Simulation summary

r2SCAN+rVV10 predicts that CuSeF (#12) has a plasma frequency of 2.83 eV, a v$_F$,rms of 3.73 ×10⁵ m/s, a ρ$_0$ × λ of 25.2 ×10⁻¹⁶ Ω m², a lowest free-carrier plasma energy of 0.45 eV, a largest principal value of ω$_p$ of 4.85 eV and a resistivity–mean free path product along the best axis of 8.77 ×10⁻¹⁶ Ω m².
DFT (r2SCAN) predicts that ScRu$_2$Al (#44) has a plasma frequency of 2.89 eV, a v$_F$,rms of 2.97 ×10⁵ m/s, a ρ$_0$ × λ of 19.8 ×10⁻¹⁶ Ω m², a lowest free-carrier plasma energy of 2.52 eV, a largest principal value of ω$_p$ of 3.22 eV and a resistivity–mean free path product along the best axis of 17.8 ×10⁻¹⁶ Ω m².
r2SCAN+rVV10 gives Ba$_2$LaPt (#38) a plasma frequency of 2.14 eV, a v$_F$,rms of 3.05 ×10⁵ m/s, a ρ$_0$ × λ of 35.7 ×10⁻¹⁶ Ω m², a lowest free-carrier plasma energy of 1.90 eV, a largest principal value of ω$_p$ of 2.38 eV and a resistivity–mean free path product along the best axis of 29.0 ×10⁻¹⁶ Ω m².
r2SCAN+rVV10 gives AgNb$_2$Se$_4$ (#156) a plasma frequency of 2.34 eV, a v$_F$,rms of 2.92 ×10⁵ m/s, a ρ$_0$ × λ of 27.0 ×10⁻¹⁶ Ω m², a lowest free-carrier plasma energy of 1.43 eV, a largest principal value of ω$_p$ of 2.68 eV and a resistivity–mean free path product along the best axis of 20.8 ×10⁻¹⁶ Ω m².
DFT (r2SCAN) predicts that Sr$_2$Pt$_3$In$_5$ (#36) has a plasma frequency of 3.40 eV, a v$_F$,rms of 4.49 ×10⁵ m/s, a ρ$_0$ × λ of 20.5 ×10⁻¹⁶ Ω m², a lowest free-carrier plasma energy of 2.26 eV, a largest principal value of ω$_p$ of 4.31 eV and a resistivity–mean free path product along the best axis of 13.1 ×10⁻¹⁶ Ω m².
DFT (r2SCAN) predicts that WPt3 (Pmmn) has a plasma frequency of 3.86 eV, a v$_F$,rms of 3.81 ×10⁵ m/s, a ρ$_0$ × λ of 14.0 ×10⁻¹⁶ Ω m², a lowest free-carrier plasma energy of 2.12 eV, a largest principal value of ω$_p$ of 5.46 eV and a resistivity–mean free path product along the best axis of 6.98 ×10⁻¹⁶ Ω m².
DFT (r2SCAN) predicts that TiNi$_{12}$Al$_3$ (#123) has a plasma frequency of 2.88 eV, a v$_F$,rms of 2.46 ×10⁵ m/s, a ρ$_0$ × λ of 18.2 ×10⁻¹⁶ Ω m², a lowest free-carrier plasma energy of 2.29 eV, a largest principal value of ω$_p$ of 3.14 eV and a resistivity–mean free path product along the best axis of 15.5 ×10⁻¹⁶ Ω m².
DFT (r2SCAN) gives Sc$_3$Pt$_3$CuGe$_2$ (#189) a plasma frequency of 3.82 eV, a v$_F$,rms of 4.69 ×10⁵ m/s, a ρ$_0$ × λ of 16.6 ×10⁻¹⁶ Ω m², a lowest free-carrier plasma energy of 2.57 eV, a largest principal value of ω$_p$ of 5.54 eV and a resistivity–mean free path product along the best axis of 8.24 ×10⁻¹⁶ Ω m².
DFT (r2SCAN) gives SmOs$_2$Si$_2$ (#139) a plasma frequency of 4.80 eV, a v$_F$,rms of 5.48 ×10⁵ m/s, a ρ$_0$ × λ of 12.6 ×10⁻¹⁶ Ω m², a lowest free-carrier plasma energy of 4.18 eV, a largest principal value of ω$_p$ of 5.86 eV and a resistivity–mean free path product along the best axis of 9.02 ×10⁻¹⁶ Ω m².
DFT (r2SCAN) predicts that BaSrGaSi (#38) has a plasma frequency of 2.01 eV, a v$_F$,rms of 3.36 ×10⁵ m/s, a ρ$_0$ × λ of 41.9 ×10⁻¹⁶ Ω m², a lowest free-carrier plasma energy of 0.77 eV, a largest principal value of ω$_p$ of 2.75 eV and a resistivity–mean free path product along the best axis of 22.0 ×10⁻¹⁶ Ω m².
DFT (r2SCAN) gives Tb3Cu4Ge4 (Immm) a plasma frequency of 3.18 eV, a v$_F$,rms of 6.06 ×10⁵ m/s, a ρ$_0$ × λ of 31.1 ×10⁻¹⁶ Ω m², a lowest free-carrier plasma energy of 2.53 eV, a largest principal value of ω$_p$ of 3.88 eV and a resistivity–mean free path product along the best axis of 22.4 ×10⁻¹⁶ Ω m².
DFT (r2SCAN) predicts that ScZrCo$_2$ (#123) has a plasma frequency of 4.44 eV, a v$_F$,rms of 5.58 ×10⁵ m/s, a ρ$_0$ × λ of 14.3 ×10⁻¹⁶ Ω m², a lowest free-carrier plasma energy of 4.41 eV, a largest principal value of ω$_p$ of 4.49 eV and a resistivity–mean free path product along the best axis of 14.3 ×10⁻¹⁶ Ω m².
r2SCAN+rVV10 predicts that Ba$_{12}$Pt$_5$Au (#12) has a plasma frequency of 2.25 eV, a v$_F$,rms of 4.07 ×10⁵ m/s, a ρ$_0$ × λ of 40.6 ×10⁻¹⁶ Ω m², a lowest free-carrier plasma energy of 2.07 eV, a largest principal value of ω$_p$ of 2.55 eV and a resistivity–mean free path product along the best axis of 30.9 ×10⁻¹⁶ Ω m².
DFT (r2SCAN) gives YNiP (#194) a plasma frequency of 3.89 eV, a v$_F$,rms of 4.25 ×10⁵ m/s, a ρ$_0$ × λ of 15.0 ×10⁻¹⁶ Ω m², a lowest free-carrier plasma energy of 2.78 eV, a largest principal value of ω$_p$ of 4.34 eV and a resistivity–mean free path product along the best axis of 12.8 ×10⁻¹⁶ Ω m².
DFT (r2SCAN) gives V$_2$Pd$_8$Al (#12) a plasma frequency of 2.19 eV, a v$_F$,rms of 1.87 ×10⁵ m/s, a ρ$_0$ × λ of 21.4 ×10⁻¹⁶ Ω m², a lowest free-carrier plasma energy of 2.03 eV, a largest principal value of ω$_p$ of 2.32 eV and a resistivity–mean free path product along the best axis of 18.6 ×10⁻¹⁶ Ω m².
DFT (r2SCAN) gives CeAcSbO$_2$ (#107) a plasma frequency of 2.39 eV, a v$_F$,rms of 3.09 ×10⁵ m/s, a ρ$_0$ × λ of 33.5 ×10⁻¹⁶ Ω m², a lowest free-carrier plasma energy of 0.39 eV, a largest principal value of ω$_p$ of 2.91 eV and a resistivity–mean free path product along the best axis of 22.8 ×10⁻¹⁶ Ω m².
r2SCAN+rVV10 predicts that CoTeI (#59) has a plasma frequency of 0.91 eV, a v$_F$,rms of 1.80 ×10⁵ m/s, a ρ$_0$ × λ of 120 ×10⁻¹⁶ Ω m², a lowest free-carrier plasma energy of 0.75 eV, a largest principal value of ω$_p$ of 1.11 eV and a resistivity–mean free path product along the best axis of 84.7 ×10⁻¹⁶ Ω m².
DFT (r2SCAN) gives Sr3Rh2O7 (I4/mmm) a plasma frequency of 2.99 eV, a v$_F$,rms of 3.42 ×10⁵ m/s, a ρ$_0$ × λ of 20.1 ×10⁻¹⁶ Ω m², a lowest free-carrier plasma energy of 0.30 eV, a largest principal value of ω$_p$ of 3.65 eV and a resistivity–mean free path product along the best axis of 13.5 ×10⁻¹⁶ Ω m².
DFT (r2SCAN) predicts that CrCo$_2$Ni (#166) has a plasma frequency of 3.19 eV, a v$_F$,rms of 2.26 ×10⁵ m/s, a ρ$_0$ × λ of 12.8 ×10⁻¹⁶ Ω m², a lowest free-carrier plasma energy of 3.12 eV, a largest principal value of ω$_p$ of 3.32 eV and a resistivity–mean free path product along the best axis of 12.1 ×10⁻¹⁶ Ω m².
DFT (r2SCAN) gives CaPb3 (Pm-3m) a plasma frequency of 4.43 eV, a v$_F$,rms of 8.84 ×10⁵ m/s and a ρ$_0$ × λ of 24.0 ×10⁻¹⁶ Ω m².
DFT (r2SCAN) predicts that Sc$_3$Hf$_3$FeBi$_2$ (#189) has a plasma frequency of 1.99 eV, a v$_F$,rms of 3.18 ×10⁵ m/s, a ρ$_0$ × λ of 41.4 ×10⁻¹⁶ Ω m², a lowest free-carrier plasma energy of 1.39 eV, a largest principal value of ω$_p$ of 2.83 eV and a resistivity–mean free path product along the best axis of 20.4 ×10⁻¹⁶ Ω m².
r2SCAN+U gives CoRh$_2$TeO$_8$ (#65) a plasma frequency of 0.49 eV, a v$_F$,rms of 1.73 ×10⁵ m/s, a ρ$_0$ × λ of 388 ×10⁻¹⁶ Ω m², a lowest free-carrier plasma energy of 0.21 eV, a largest principal value of ω$_p$ of 0.76 eV and a resistivity–mean free path product along the best axis of 183 ×10⁻¹⁶ Ω m².
DFT (r2SCAN) predicts that Ta$_2$Nb$_2$Rh (#139) has a plasma frequency of 4.79 eV, a v$_F$,rms of 4.98 ×10⁵ m/s, a ρ$_0$ × λ of 11.9 ×10⁻¹⁶ Ω m², a lowest free-carrier plasma energy of 3.82 eV, a largest principal value of ω$_p$ of 5.21 eV and a resistivity–mean free path product along the best axis of 9.94 ×10⁻¹⁶ Ω m².
DFT (r2SCAN) gives PdPt$_4$Sb (#2) a plasma frequency of 3.63 eV, a v$_F$,rms of 3.38 ×10⁵ m/s, a ρ$_0$ × λ of 14.1 ×10⁻¹⁶ Ω m², a lowest free-carrier plasma energy of 3.22 eV, a largest principal value of ω$_p$ of 4.09 eV and a resistivity–mean free path product along the best axis of 12.0 ×10⁻¹⁶ Ω m².
DFT (r2SCAN) gives Ag$_7$Te$_3$S (#8) a plasma frequency of 2.34 eV, a v$_F$,rms of 3.70 ×10⁵ m/s, a ρ$_0$ × λ of 36.0 ×10⁻¹⁶ Ω m², a lowest free-carrier plasma energy of 1.43 eV, a largest principal value of ω$_p$ of 2.88 eV and a resistivity–mean free path product along the best axis of 23.9 ×10⁻¹⁶ Ω m².
Measurements on TaSe2 (P63/mmc) find a plasma energy of 0.746 eV (along c, from the spectral weight below 2,000 cm⁻¹, by infrared reflectivity, on a single crystal). r2SCAN+rVV10 predicts that TaSe2 (P-6m2) has a plasma frequency of 2.07 eV, a v$_F$,rms of 2.81 ×10⁵ m/s, a ρ$_0$ × λ of 35.2 ×10⁻¹⁶ Ω m², a lowest free-carrier plasma energy of 1.15 eV, a largest principal value of ω$_p$ of 2.40 eV and a resistivity–mean free path product along the best axis of 25.3 ×10⁻¹⁶ Ω m².
DFT (r2SCAN) predicts that Ba$_8$RhAu$_4$ (#166) has a plasma frequency of 2.11 eV, a v$_F$,rms of 3.23 ×10⁵ m/s, a ρ$_0$ × λ of 39.4 ×10⁻¹⁶ Ω m², a lowest free-carrier plasma energy of 1.95 eV, a largest principal value of ω$_p$ of 2.40 eV and a resistivity–mean free path product along the best axis of 31.9 ×10⁻¹⁶ Ω m².
DFT (r2SCAN) predicts that Zn$_3$GaAl (#12) has a plasma frequency of 6.84 eV, a v$_F$,rms of 10.4 ×10⁵ m/s, a ρ$_0$ × λ of 11.8 ×10⁻¹⁶ Ω m², a lowest free-carrier plasma energy of 6.60 eV, a largest principal value of ω$_p$ of 7.27 eV and a resistivity–mean free path product along the best axis of 10.5 ×10⁻¹⁶ Ω m².
DFT (r2SCAN) predicts that TiCrC2 (P63/mmc) has a plasma frequency of 0.94 eV, a v$_F$,rms of 2.09 ×10⁵ m/s, a ρ$_0$ × λ of 126 ×10⁻¹⁶ Ω m², a lowest free-carrier plasma energy of 0.68 eV, a largest principal value of ω$_p$ of 1.04 eV and a resistivity–mean free path product along the best axis of 106 ×10⁻¹⁶ Ω m².
r2SCAN+rVV10 gives PdAgSb$_6$ (#12) a plasma frequency of 3.39 eV, a v$_F$,rms of 5.23 ×10⁵ m/s, a ρ$_0$ × λ of 23.9 ×10⁻¹⁶ Ω m², a lowest free-carrier plasma energy of 3.19 eV, a largest principal value of ω$_p$ of 3.65 eV and a resistivity–mean free path product along the best axis of 20.7 ×10⁻¹⁶ Ω m².
DFT (r2SCAN) gives NbRhGa$_2$ (#123) a plasma frequency of 5.03 eV, a v$_F$,rms of 5.98 ×10⁵ m/s, a ρ$_0$ × λ of 12.8 ×10⁻¹⁶ Ω m², a lowest free-carrier plasma energy of 4.86 eV, a largest principal value of ω$_p$ of 5.11 eV and a resistivity–mean free path product along the best axis of 12.6 ×10⁻¹⁶ Ω m².
DFT (r2SCAN) gives Ti6TaMo2 (C2/m) a plasma frequency of 3.60 eV, a v$_F$,rms of 2.70 ×10⁵ m/s, a ρ$_0$ × λ of 11.0 ×10⁻¹⁶ Ω m², a lowest free-carrier plasma energy of 2.57 eV, a largest principal value of ω$_p$ of 4.70 eV and a resistivity–mean free path product along the best axis of 6.57 ×10⁻¹⁶ Ω m².